Calculated properties

According to r²SCAN, MnNiIr2 (space group I-4m2) (remark: metallic, and in good metals electrons carry most of the heat) has a bulk-to-shear modulus ratio of 2.07, a longitudinal sound velocity vL of 5.13 km/s, a sound velocity vT (shear mode) of 2.78 km/s, an average sound velocity of 3.11 km/s, a T_Debye of 393 K and a κ_min of 1.1 W m⁻¹ K⁻¹.
According to r²SCAN+rVV10, zirconium(IV) bromide (ZrBr₄) (space group C2/c) has a b-axis hole mass mh,b of 1.2 m_0, a mh at 7° to [100] of 1.3 m_0 and a hole effective mass at 7° from the normal to the ab plane of 5.8 m_0.
According to r²SCAN+U, MoTiBa₂O₆ (space group I4/mmm) has a distance to the convex hull of 6 meV/atom and a density ρ of 6.47 g/cc.
At the r²SCAN level, A15 SnTa₃ shows a pressure coefficient dω/dp of the highest optical phonon of 1.0 cm-1/GPa, a mode Grüneisen parameter of the highest-frequency phonon of 0.94, a minimum phonon Gruneisen parameter with a low-frequency cutoff of 50 cm-1 of 0.56 and an elastic bulk modulus of 191 GPa.
According to r²SCAN, Ba2Pd6ZnIn (space group R-3) has a lightness (L*) of 75, a CIE 1976 a* coordinate of 1, a b* (CIELAB color) of 0.00 and a chroma C* of 1.
According to HSE06 with spin–orbit coupling, p-type conduction in Sc₂CaTe₄ (space group P2/m) has a peak relaxation-time-normalized power factor at 300 K with S at least 100 μV K⁻¹ in absolute value of 2.4 ×10¹⁰ W/(m K² s) and a peak relaxation-time-normalized power factor at 600 K with S at least 100 μV K⁻¹ in absolute value of 9.7 ×10¹⁰ W/(m K² s).
According to r²SCAN, L12 Pt₃Fe (space group Pm3̄m) ((001) in-plane biaxial strain of +1.6%, no out-of-plane cell relaxation) (remark: not the ground state) has a net spin moment of 1.3 μB per atom. Experiment gives unstrained Fe0.25Pt0.75 (alloy, Fm-3m) a saturation moment per atom of 0.94 μB (4.2 K, magnetization).
According to r²SCAN+rVV10, the (100) surface of Ra3Sn2S7 (space group P21/c) has an E_surf of 0.5 J m⁻².
At the r²SCAN shifted to the HSE06 gap level, Na₆OTe₂ (space group P3̄m1) shows a calculated absorption edge offset above Eg of 0.19 eV, a threshold energy for direct absorption of 10 per micrometer of 3.38 eV, a direct absorption coefficient at 589 nm of 0.00 per μm and a η_max of an ideal 0.5 μm thick solar cell (direct transitions only) of 12.1 %.
According to r²SCAN, LuCuO2 (space group P63/mmc) has a frequency of the highest polar LO mode of 723 cm-1.
According to r²SCAN+rVV10 shifted to the HSE06 gap, C₆H₄AgN₃O₃ (space group P1̄) has a static refractive index n(0) of 1.92, an electronic dielectric constant of 3.68, a real part of the complex refractive index at 589 nm of 1.99, an optical birefringence (λ → ∞) of 0.386, a 589 nm birefringence of 0.444 and an Abbe no. of 15.
At the r²SCAN+rVV10 level, hexagonal ZnS(0001)A [4H polytype] covered by PbTe(111) shows an ideal work of separation of 0.35 J m⁻², a smallest cross-interface atomic separation of 2.62 Å and an interface dipole of -0.73 eV.
According to HSE06, magnesium metasilicate post-perovskite has a lattice constant a of 2.679 Å, a b lattice parameter of 9.081 Å and a lattice parameter c of 6.642 Å.
According to r²SCAN+rVV10, ordered GeSe₀.₅S₀.₅ (space group Pmc2₁) (300 K) has a v_median of heat carriers along the axis of smallest κ of 1.3 km/s and a median phonon scattering time for heat-carrying modes in the direction of poorest heat conduction of 30 ps.
At the r²SCAN+rVV10 and r²SCAN level, CaBaSe₂ (space group R3̄m) shows a wavenumber of the most intense infrared band of 158 cm-1, an integrated IR intensity (strongest peak) of 590 km/mol, an infrared intensity sum of 991 km/mol and a frequency of the highest polar LO mode of 243 cm-1.
According to r²SCAN+rVV10, silicon monoarsenide (SiAs) (space group R3̄m) has a ΔHf of -0.1 eV per atom.
According to r²SCAN, RbGa7 (space group R-3m) has a reflectivity for light of wavelength 450 nm of 63 %, a reflectivity for light of wavelength 550 nm of 61 %, a reflectivity for light of wavelength 633 nm of 59 % and a reflectivity for light of wavelength 650 nm of 60 %.
According to r²SCAN+rVV10, TlCsSiTe₂S (space group C2/m) has a ⟨q_Bader⟩(Cs) of 0.79 e, a ⟨q_Bader⟩(Tl) of 0.45 e, a ⟨q_Bader⟩(Si) of 1.71 e, a ⟨q_Bader⟩(Te) of -0.77 e and a ⟨q_Bader⟩(S) of -1.41 e.
At the r²SCAN level, CrAlO₃ (space group R3̄) shows a density ρ of 4.64 g/cc, an energy above the convex hull of competing phases of 17 meV/atom and an atomization energy per atom of 5.98 eV per atom.
At the LDA level, Al₂NiCu₄Ag (space group Pm) (at the lattice parameters of AgCu₄NiSn₂) shows a density of electronic states g(E) within roughly 0.2 eV on either side of the Fermi level of 0.413 states/eV per atom.
At the r²SCAN level, a neutral Ni antisite on the Rh site (Ni_Rh) in NiRh₂Ti (space group P4/mmm) (32-atom supercell) shows an average outward displacement of the defect's nearest neighbors of -0.024 Å and a largest displacement of a host atom of 0.043 Å.
According to r²SCAN, Pt₄LaCa₃ (space group P4/mmm) has an EFG tensor eigenvalue Vzz for La of 1.44 ×10²¹ V/m², an asymmetry parameter η of the La EFG tensor of 0.00, a magnitude of CQ(La) of 7.15 MHz and a highest pure quadrupole resonance frequency of lanthanum of 1.53 MHz.
According to r²SCAN+rVV10, perovskite barium zirconium trisulfide has a Ba-projected mean phonon frequency of 77 cm-1, a Zr-projected mean phonon frequency of 158 cm-1 and a S-projected mean phonon frequency of 214 cm-1.
According to r²SCAN, Zn₆Zr₃Sc (space group P2₁/m) has an EFG tensor eigenvalue Vzz for Sc of -1.31 ×10²¹ V/m², an asymmetry parameter η of the Sc EFG tensor of 0.31, a magnitude of CQ(Sc) of 6.97 MHz and a highest pure quadrupole resonance frequency of scandium of 1.48 MHz.